First-principles data

Crystal	Space group	System	measured	Functional	Remark	Formation energy per atom [eV/atom]
Tl2Pt3SnS6	P-3m1	-	-	r2SCAN	-	-0.60
MoFeIr2	I4/mmm	-	-	r2SCAN	-	-0.23
scandium digermanide	Cmcm	-	-	r2SCAN	-	-0.57
BaSrZn2SiGe	P3m1	-	-	LDA	-	-0.49
Mg5VO6	P4/mmm	-	-	r2SCAN	-	-2.84
Pt4AuCuSn2	Amm2	-	-	PBEsol	-	-0.26
Y5Rh4Cu	P4/mmm	-	-	r2SCAN	-	-0.74
Cs2LaScCd2S6	C2/m	1 + 1 superlattice	-	AM05	doubtful: it includes the strain energy of another functional's geometry	-1.51
YSc2MgPt2	P-3m1	-	-	r2SCAN	-	-0.97
In4GaAlAs6	Cm	-	-	TPSS	-	-0.26
Y2PdPb	P21/m	-	-	PBEsol	-	-0.74
Zr5Pb3	P63/mcm	-	formation enthalpy = -404.8 kJ/mol (high-temperature direct synthesis calorimetry)	r2SCAN	-	-0.38